Calculated properties

At the SevenNet-l3i5 (machine-learned potential) level, La10CuAu (I4/mmm) (remark: doubtful: it relaxed to a cell whose proportions differ from the given one's by over 8%) shows a Hill-averaged shear modulus GH of 7.89 GPa, an isotropic Young's modulus in the Voigt–Reuss–Hill (VRH) scheme of 21.80 GPa, a frequency of the highest optical mode at Γ in the computed cell of 87.17 1/cm, an alloy formation enthalpy from the P4/mmm parent compounds La₅Au and La₅Cu of -2.391 meV per atom, a Hill-averaged Poisson ratio of 0.382 and a vL (polycrystal) of 2.470 km s⁻¹. At the r²SCAN level, CaHgNi₄ (F4̄3m, No. 216) shows a spin polarisation near the Fermi level of -67.27 % and a maximum local spin moment of 0.421 μ_B. According to r²SCAN, Hf₂N₂Te (P6₃/mmc, No. 194) (nonmagnetic calculation) has a theoretical VBM–CBM gap of 0.00 eV. According to r2SCAN+rVV10 with HSE06 band edges, Pb-terminated PbTiO₃(100) covered by Co(0001) has a Schottky barrier height for electrons of 1.02 eV. At the derived from AMSET without the carriers' screening of phonons (r2SCAN's bands fitted to HSE06's, with spin-orbit coupling), and from the phonons' Boltzmann equation (r2SCAN+rVV10) level, In₄Te₃ (Pnnm, No. 58) shows a maximum figure of merit zT under electron doping at 300 K based on the computed lattice thermal conductivity of 0.192. At the r2SCAN+U level, Mg2CoNpO6 (R3) shows a hull distance of 39 meV per atom, a ρ_calc of 6.41 g/cm^3 and an energy of formation including the spin-orbit interaction of -2.741 eV/atom. At the r2SCAN+rVV10 level, Cs₄KAu₄Br (P4/mmm, No. 123) shows a magnetization M of 0.00 Bohr magnetons per atom. At the r²SCAN level, Zr₂TiNi₄P₄ (Pm, No. 6) shows a lightness (L*) of 76, an a* value of -1, a CIELAB b* (+ yellow, − blue) of 4 and a CIELAB chroma of 4. At the r²SCAN level, Ag₂MgSiS₄ (I4̄2m, No. 121) shows an elastic stiffness C11 of 80.0 GPa, an elastic stiffness C12 of 56.8 GPa, an elastic stiffness C13 of 54.7 GPa, an elastic stiffness C33 of 82.8 GPa, an elastic stiffness C44 of 21.5 GPa and an elastic stiffness C66 of 24.9 GPa. According to r2SCAN, of the electrons alone, at long wavelengths, ordered Hf₀.₇₅Zr₀.₂₅O₂ (P1̄, No. 2) has a n_max − n_min of 0.087 and a refraction index of 2.150. At the r²SCAN level, K3Na(SeS)(CO3) (P3) shows a K0 of 21 GPa. According to r²SCAN, strontianite (SrCO₃) has a mean atomic volume of 12.9 Å^3/atom. In experiments on it, the volume is 12.95 Å³/atom (diffraction). At the r2SCAN + spin-orbit coupling level, holes in Pt₂Ge₃ (Pnma, No. 62) (remark: The undoped crystal's own electrons and holes change the coefficient by 10 μV/K or more up to 10²¹ per cm³ at 300 K, up to 10²¹ at 600 K and up to 10²¹ at 900 K, and the second set's often at heavier doping and lower temperature too. Those values, of which some even have their sign reversed, hang on the overlap, and on giving electrons and holes the same relaxation time) shows a 900 K Seebeck coefficient when doped to 1e+18 carriers per cubic centimeter of -5 uV/K, a 900 K Seebeck coefficient when doped to 1e+19 carriers per cubic centimeter of -5 uV/K, a 900 K Seebeck coefficient when doped to 1e+20 carriers per cubic centimeter of -5 uV/K and a 900 K Seebeck coefficient when doped to 1e+21 carriers per cubic centimeter of -4 uV/K. According to r²SCAN, Pd₂Si (Fm3̄m, No. 225) has a formation energy per atom of -0.62 eV/atom. In experiments on Pd2Si (P-62m), the formation enthalpy is -0.8297 eV/atom. According to r²SCAN, V3Cr3Sn2 (R32) has an average QTAIM atomic volume of V of 13.4 Å³, an average QTAIM atomic volume of Cr of 14.4 Å³ and an average QTAIM atomic volume of Sn of 23.6 Å³. At the r²SCAN level, Y₃Au₂Zn₄ (C2/m, No. 12) shows a Fermi-level DOS projected onto Y 4d orbitals (per eV per Y atom) of 1.04, a Fermi-level DOS projected onto Au 5d orbitals (per eV per Au atom) of 0.072 and a Fermi-level DOS projected onto Zn 3d orbitals (per eV per Zn atom) of 0.009. According to r2SCAN+rVV10 with HSE06 band edges, a tellurium-site vacancy in ordered CdTe₀.₇₅Se₀.₂₅ (P4̄3m, No. 215) (remark: further charges may be stable) has a no-phonon line energy for electron trapping by the defect in charge state +1 of 1.05 eV, an average phonon energy ⟨ħω⟩ for electron trapping at a defect of charge +1 of 11 meV and a classical activation energy for non-radiative electron capture by a centre of charge +1 of 0.02 eV. According to r²SCAN, CaSc2S4 (Fd-3m) has a Pugh's ratio B/G of 4.83, a vl of 5.84 km s⁻¹, a S-wave velocity VS of 2.35 km s⁻¹, an average sound velocity of 2.67 km s⁻¹, a Debye temp. of 276 K and a minimum lattice thermal conductivity of 0.71 W m-1 K-1. At the r2SCAN+rVV10 level, Bi₃SeS₃ (P2₁/m, No. 11) shows a density of states at the Fermi energy of 0.27 per eV per atom. According to r2SCAN+D3(BJ), InGaS₃ (Cmc2₁, No. 36) (+1.5% (010) biaxial strain) (remark: doubtful) has a wavenumber of the lowest-lying optical phonon at the Brillouin zone centre (negative if imaginary) of 43.76 1/cm. According to r2SCAN+rVV10, 1T-SnSe₂ has an αa (300 K) of 9.9 ppm/K, a coefficient of linear thermal expansion (CLTE) parallel to b at 300 K of 9.9 ppm/K and a lattice thermal expansion coefficient (1/c)(dc/dT) at 300 K of 13.1 ppm/K. According to r2SCAN+U, MnSiO₃ (C2/c, No. 15) has a K0 of 93 GPa. As measured, it has a bulk modulus of 88 GPa (clinopyroxene HP-C2/c, high-pressure phase). At the LDA level, NaAlSe₂ (P3̄m1, No. 164) shows a harmonic mean of the directional hole effective masses of 0.512 m0, a Hill-averaged shear modulus GH of 33.44 GPa, an isotropic Young's modulus in the Voigt–Reuss–Hill (VRH) scheme of 83.39 GPa, an elastic stiffness constant C11 of 119.7 GPa and an elastic stiffness constant C12 of 39.46 GPa. According to GW (G₀W₀@r2SCAN), Ga₂AlP₃ (I4̄m2, No. 119) has a theoretical direct gap Eg,dir of 2.608 eV. At the HSE06 level, MgCd₂Bi₂ (P3̄m1, No. 164) shows a near-Fermi-level density of states (DOS, window half-width ≈ 0.2 eV) of 0.189 states/eV per atom. According to r²SCAN, CrPd₃H (Pm3̄m, No. 221) has a small-sphere absorption in water over the 400–700 nm range of 19 μm²/μm³ and a small-sphere absorption in water over the 700–1350 nm range of 6.3 μm²/μm³. At the r²SCAN level, Ca₄PdCu (C2/c, No. 15) shows an average net Bader charge per Ca atom of 1.16 e, an average net Bader charge per Pd atom of -2.18 e and an average net Bader charge per Cu atom of -2.47 e. At the r²SCAN level, Ge₃(PO₄)F₃ (P1, No. 1) shows an electron mass 28° off the c-axis of 0.84 m0, an electron effective mass m* along a direction tilted 32° from the reciprocal axis b* of 1.6 m0 and an electron effective mass at 25° from the a axis of 5.7 m0. At the r2SCAN+rVV10 level, CsRbPo₅ (Cm, No. 8) shows a Fermi-level DOS projected onto Po 6p orbitals (per eV per Po atom) of 0.072. According to r2SCAN shifted to the HSE06 gap, Li₃Pb₂NpS₆ (C2/m, No. 12) has a theoretical E_onset − Eg of 0.11 eV, an absorption threshold for vertical transitions at α = 10 μm⁻¹ of 2.19 eV, a linear absorption coefficient (direct transitions, 589 nm) of 6.3 per μm and an ideal PCE at 0.5 μm absorber thickness (direct transitions only) of 28.1 %. At the r2SCAN+rVV10 level, C13H15Cl2NO2 (P-1) shows a conduction-band effective mass at 15° from [11̄1̄] of 2.3 m0 and a conduction-band effective mass at 13° from [111] of 3.2 m0. At the HSE06 level, BaAgFeF₇ (Cc, No. 9) shows a theoretical direct gap Eg^dir of 3.13 eV.